First-principles data

DFT-r2SCAN gives K2NaN3H6 (P42/m) an isochoric heat capacity (50 K) of 48 J/(mol K), an isochoric heat capacity (100 K) of 106 J/(mol K), an isochoric heat capacity (200 K) of 167 J/(mol K), an isochoric heat capacity (298 K) of 194 J/(mol K), an isochoric heat capacity (600 K) of 226 J/(mol K) and an isochoric heat capacity (1000 K) of 247 J/(mol K).
DFT-r2SCAN predicts that VCaTeO6 (P-31c) has an isochoric heat capacity (50 K) of 22.5 J/(mol K), an isochoric heat capacity (100 K) of 63.0 J/(mol K), an isochoric heat capacity (200 K) of 126.9 J/(mol K), an isochoric heat capacity (298 K) of 164.7 J/(mol K), an isochoric heat capacity (600 K) of 206.1 J/(mol K) and an isochoric heat capacity (1000 K) of 217.8 J/(mol K).
DFT-r2SCAN predicts that MgSbF6 (R-3) has an isochoric heat capacity (50 K) of 40.8 J/(mol K), an isochoric heat capacity (100 K) of 92.0 J/(mol K), an isochoric heat capacity (200 K) of 148.8 J/(mol K), an isochoric heat capacity (298 K) of 172.0 J/(mol K), an isochoric heat capacity (600 K) of 192.0 J/(mol K) and an isochoric heat capacity (1000 K) of 196.8 J/(mol K).
r2SCAN+U predicts that MgMn2SnO6 (R3) has an isochoric heat capacity (50 K) of 17 J/(mol K), an isochoric heat capacity (100 K) of 62 J/(mol K), an isochoric heat capacity (200 K) of 145 J/(mol K), an isochoric heat capacity (298 K) of 189 J/(mol K), an isochoric heat capacity (600 K) of 232 J/(mol K) and an isochoric heat capacity (1000 K) of 243 J/(mol K).
DFT-r2SCAN predicts that CaSc2O4 (Cmcm) has an isochoric heat capacity (50 K) of 10.5 J/(mol K), an isochoric heat capacity (100 K) of 44.8 J/(mol K), an isochoric heat capacity (200 K) of 106.4 J/(mol K), an isochoric heat capacity (298 K) of 136.5 J/(mol K), an isochoric heat capacity (600 K) of 163.1 J/(mol K) and an isochoric heat capacity (1000 K) of 170.1 J/(mol K).
DFT-r2SCAN gives LaAg2Si2 (I4/mmm) an isochoric heat capacity (50 K) of 42.5 J/(mol K), an isochoric heat capacity (100 K) of 80.0 J/(mol K), an isochoric heat capacity (200 K) of 108.0 J/(mol K), an isochoric heat capacity (298 K) of 116.5 J/(mol K), an isochoric heat capacity (600 K) of 122.5 J/(mol K) and an isochoric heat capacity (1000 K) of 124.0 J/(mol K).
DFT-r2SCAN gives Ti5CaO11 (Pnma) an isochoric heat capacity (50 K) of 31 J/(mol K), an isochoric heat capacity (100 K) of 114 J/(mol K), an isochoric heat capacity (200 K) of 246 J/(mol K), an isochoric heat capacity (298 K) of 316 J/(mol K), an isochoric heat capacity (600 K) of 389 J/(mol K) and an isochoric heat capacity (1000 K) of 411 J/(mol K).
DFT-r2SCAN predicts that β-cobalt monoaluminide (CoAl) has an isochoric heat capacity (50 K) of 3.0 J/(mol K), an isochoric heat capacity (100 K) of 16.4 J/(mol K), an isochoric heat capacity (200 K) of 35.4 J/(mol K), an isochoric heat capacity (298 K) of 42.4 J/(mol K), an isochoric heat capacity (600 K) of 47.8 J/(mol K) and an isochoric heat capacity (1000 K) of 49.2 J/(mol K).
In the lab, CuBr (F-43m) shows a heat capacity of 54.72 J/(mol K) (298 K). DFT-r2SCAN gives gamma-copper monobromide (CuBr) (F-43m) an isochoric heat capacity (50 K) of 24.8 J/(mol K), an isochoric heat capacity (100 K) of 39.6 J/(mol K), an isochoric heat capacity (200 K) of 46.8 J/(mol K), an isochoric heat capacity (298 K) of 48.4 J/(mol K), an isochoric heat capacity (600 K) of 49.6 J/(mol K) and an isochoric heat capacity (1000 K) of 49.8 J/(mol K).
r2SCAN+U predicts that VHfO4 (C2/m) has an isochoric heat capacity (50 K) of 15.6 J/(mol K), an isochoric heat capacity (100 K) of 45.0 J/(mol K), an isochoric heat capacity (200 K) of 87.6 J/(mol K), an isochoric heat capacity (298 K) of 111.6 J/(mol K), an isochoric heat capacity (600 K) of 137.4 J/(mol K) and an isochoric heat capacity (1000 K) of 144.6 J/(mol K).
DFT-r2SCAN gives AgSiP (R3m) an isochoric heat capacity (50 K) of 22.2 J/(mol K), an isochoric heat capacity (100 K) of 36.0 J/(mol K), an isochoric heat capacity (200 K) of 55.2 J/(mol K), an isochoric heat capacity (298 K) of 63.9 J/(mol K), an isochoric heat capacity (600 K) of 71.7 J/(mol K) and an isochoric heat capacity (1000 K) of 73.8 J/(mol K).
DFT-r2SCAN predicts that monoclinic KHoW (KHoW2O8) has an isochoric heat capacity (50 K) of 44 J/(mol K), an isochoric heat capacity (100 K) of 107 J/(mol K), an isochoric heat capacity (200 K) of 184 J/(mol K), an isochoric heat capacity (298 K) of 226 J/(mol K), an isochoric heat capacity (600 K) of 274 J/(mol K) and an isochoric heat capacity (1000 K) of 289 J/(mol K).
r2SCAN+rVV10 gives ordered InSb0.5P0.5 (I-42d) an isochoric heat capacity (50 K) of 18.8 J/(mol K), an isochoric heat capacity (100 K) of 32.6 J/(mol K), an isochoric heat capacity (200 K) of 43.4 J/(mol K), an isochoric heat capacity (298 K) of 46.8 J/(mol K), an isochoric heat capacity (600 K) of 49.0 J/(mol K) and an isochoric heat capacity (1000 K) of 49.6 J/(mol K).
Experimentally, KGdW2O8 (C2/c) has a heat capacity of 251.2 J/(mol K) (300 K). DFT-r2SCAN predicts that monoclinic potassium gadolinium double tungstate (KGdW2O8) has an isochoric heat capacity (50 K) of 47 J/(mol K), an isochoric heat capacity (100 K) of 110 J/(mol K), an isochoric heat capacity (200 K) of 186 J/(mol K), an isochoric heat capacity (298 K) of 227 J/(mol K), an isochoric heat capacity (600 K) of 275 J/(mol K) and an isochoric heat capacity (1000 K) of 289 J/(mol K).
DFT-r2SCAN gives Y5Si4 (Pnma) an isochoric heat capacity (50 K) of 54.9 J/(mol K), an isochoric heat capacity (100 K) of 133.2 J/(mol K), an isochoric heat capacity (200 K) of 191.7 J/(mol K), an isochoric heat capacity (298 K) of 208.8 J/(mol K), an isochoric heat capacity (600 K) of 220.5 J/(mol K) and an isochoric heat capacity (1000 K) of 223.2 J/(mol K).
r2SCAN+rVV10 predicts that ordered Sb2Se0.75S2.25 (P-1) has an isochoric heat capacity (50 K) of 45.5 J/(mol K), an isochoric heat capacity (100 K) of 83.0 J/(mol K), an isochoric heat capacity (200 K) of 110.0 J/(mol K), an isochoric heat capacity (298 K) of 117.5 J/(mol K), an isochoric heat capacity (600 K) of 123.0 J/(mol K) and an isochoric heat capacity (1000 K) of 124.0 J/(mol K).